[experimental] AgYTe2 (trigonal, CuScS2 type, P3m1, 4 atoms per cell): unit-cell volume = 113.8 Å³, or 28.44 Å³ per atom
[experimental] PrClO (P4/nmm, 6 atoms per cell, diffraction): unit-cell volume = 111.8 Å³, or 18.63 Å³ per atom
[experimental] LaCrGe3 (P63/mmc, Z = 2, 295 K, diffraction): unit-cell volume = 192 Å³, or 19.20 Å³ per atom
[experimental] Cs2K2TeO5 (P42/mnm, Z = 4): unit-cell volume = 805.2 Å³, or 20.13 Å³ per atom
[experimental] NaC6O5NH8 (Ima2, Z = 4, 293 K, diffraction): unit-cell volume = 872 Å³, or 10.38 Å³ per atom
[experimental] Nb2FeC (211 MAX phase, hexagonal, P63/mmc, 8 atoms per cell, powder XRD): unit-cell volume = 116.6 Å³, or 14.57 Å³ per atom
[experimental] PbTe (rock-salt, Fm-3m, 8 atoms per cell): unit-cell volume = 267.8 Å³, or 33.48 Å³ per atom
[experimental] PrCrO3 (Pnma, Z = 4, 300 K, neutron powder diffraction): unit-cell volume = 230.6 Å³, or 11.53 Å³ per atom